First-principles data

Ca2Mg(PO4)2·2H2O [P-1, no. 2], lanthanum-on-calcium substitution (La_{Ca}); r2SCAN with HSE06 band edges (remark: further charges may be stable); no. of unpaired e⁻ (charge +1) 0.00; no. of unpaired e⁻ (charge 0) 1
Ca6Au5 [Immm, no. 71]; r²SCAN; spectral width of the hyperbolic regime 0.00 eV; average imaginary part of the interband relative permittivity (800–2500 nm) 35
Sr3Al4O9 [P-1, no. 2], conduction-band electrons; r2SCAN+SOC; thermopower at 600 K for a doping level of 1e+18 cm⁻³ -478 μV/K; thermopower at 600 K for a doping level of 1e+19 cm⁻³ -283 μV/K; thermopower at 600 K for a doping level of 1e+20 cm⁻³ -113 μV/K
Cs2Al2OSe3 (110) surface [P-1, no. 2]; r²SCAN; VBM depth below vacuum 4.42 eV
SmCo2B2 [I4/mmm]; r2SCAN+rVV10, from the optical spectrum; ħω_p (Drude) 4.23 eV
Rb3MnIn3Br8 [R-3m, no. 166]; r2SCAN+U+rVV10; conduction-band effective mass 0.64 m₀
hexagonal YSi2; HSEsol; a-axis length 4.021 Å; cell length c 3.962 Å; vs expt.: a = 3.85, c = 4.14 Å (diffraction)
RbAlGeBr6 [P312, no. 149]; PET-OMat-S (machine-learned potential); ΔHf -1.22 eV per atom
CdGaAsS [R3m, no. 160], vanadium-on-gallium substitution, at the chemical potential limit most favorable to the defect; r2SCAN with HSE06 band edges (remark: further charges may be stable); formation energy (charge +2, Fermi level at VBM) 1.23 eV; formation energy (charge +1, Fermi level at VBM) 1.04 eV; formation energy (charge 0, Fermi level at VBM) 1.13 eV; formation energy (charge -1, Fermi level at VBM) 2.78 eV
Mo3Cu2 [I4/mmm]; r²SCAN; electronic DOS in a window of about ±0.2 eV centered on the Fermi energy 0.827 states/eV per atom
L11 PtAg (10-11) surface [R-3m, no. 166], top layer half a layer of Pt, then Ag; r²SCAN; work function φ 4.92 eV
K2Co3AcF12 [R-3, no. 148]; r2SCAN+U; computed energy gap for the semiconducting spin direction 5.74 eV